What is the electron affinity of gallium? It is 29 kJ/mol.

The electron affinity of the rhenium atom is 5.8 kJ/mol.

Radon has no positive electron affinity: its atomic anion is unbound.

Gadolinium has an electron affinity of 20 kJ/mol.